Calculated properties

| Formula | Space group | System | Functional | Remark | Result | expt. |
|---|---|---|---|---|---|---|
| C8H15ClFNO4 | P-1 | - | r²SCAN+rVV10 | - | carbon 2p occupation number per atom 2.6; occupied C 2p band centre relative to the VBM -4.51 eV; hydrogen 1s occupation number per atom 0.7; occupied H 1s band centre relative to the VBM -4.81 eV; oxygen 2p occupation number per atom 4.4; occupied O 2p band centre relative to the VBM -3.14 eV | - |
| Rb2AcSbTe4 | P2/m | - | DFT-HSE06 | - | calculated energy band gap 1.68 eV | - |
| Sc2IO6 | P42/mnm | - | DFT-r2SCAN | - | absolute value of eQV_zz/h at the iodine nucleus 63.1 MHz; maximum iodine nuclear quadrupole resonance (NQR) frequency 18.8 MHz | - |
| Fm-3m YSb(100)/P4/nmm PrOI(001) | - | - | r²SCAN+rVV10 with HSE06 band edges | this method failed a lab check: a barrier's change between two metals on one substrate; 4f levels left out | Ec − EF at the interface 1.28 eV; EF − Ev at the interface 3.05 eV | - |
| CaLaAgFeO6 | Pc | - | r²SCAN+U | - | single-crystal elastic constant C44 59.2 GPa; single-crystal elastic constant C55 65.7 GPa; single-crystal elastic constant C66 38.0 GPa; single-crystal elastic constant C15 -1.1 GPa; single-crystal elastic constant C25 5.6 GPa; single-crystal elastic constant C35 -20.9 GPa | - |
| 2H-copper indium oxide | P63/mmc | chromium at the copper position (CrCu), at the chemical potential limit most favorable to the defect | r²SCAN with HSE06 band edges | - | formation energy in the +2 charge state with the Fermi level at the valence band maximum 3.11 eV; formation energy in the +1 charge state with the Fermi level at the valence band maximum 2.52 eV; formation energy in the 0 charge state with the Fermi level at the valence band maximum 3.72 eV | - |
| ceria (cerium(IV) oxide) | - | - | revPBE+D3 | - | compression modulus 177 GPa | bulk modulus 204 GPa (fluorite, 300 K) |
| Rb3IO5 | Cmcm | - | DFT-r2SCAN | - | E(VB) − E(VB−1) 0.00 eV | - |
| RuOF | P21/c | - | DFT-r2SCAN | - | Ru-site Vzz -9.88 ×10²¹ V/m²; asymmetry parameter of the electric field gradient at Ru 0.29; absolute value of eQV_zz/h at the ruthenium nucleus 110 MHz; maximum ruthenium nuclear quadrupole resonance (NQR) frequency 32.4 MHz; O-site Vzz -6.78 ×10²¹ V/m²; asymmetry parameter of the electric field gradient at O 0.36 | - |
| RhSiTe | Pbca | - | HSEsol | - | total magnetic moment per atom 0.00 Bohr magnetons per atom | - |
| CsAs3O8 | C2/c | - | DFT-r2SCAN | - | εs 8.4 | - |
| HfTi2Ni4As4 | Pm | - | DFT-r2SCAN | - | atomic volume 15.0 Å³/atom | - |
| Fr2NiCl6 | Fm-3m | - | DFT-PBEsol | doubtful | harmonic mean of the directional hole effective masses 2.861 m0 | - |
| MnAgAu4Al2 | R-3m | - | DFT-r2SCAN | - | Mn-3d N(EF) per eV per Mn atom 0.47; Ag-4d N(EF) per eV per Ag atom 0.056; Au-5d N(EF) per eV per Au atom 0.077; Al-3p N(EF) per eV per Al atom 0.38 | - |
| La3YbO4Se3 | Amm2 | - | DFT-r2SCAN | - | electron band mass 15.00 m0 | - |
| Ag2HgGeSeS3 | Cm | - | r²SCAN shifted to the HSE06 gap | - | refractive index along the b axis at 589 nm 2.85; n (λ = 589 nm, E at 6° to a) 2.96; refractive index n for 589 nm light polarised almost normal to the a–b plane 3.01 | - |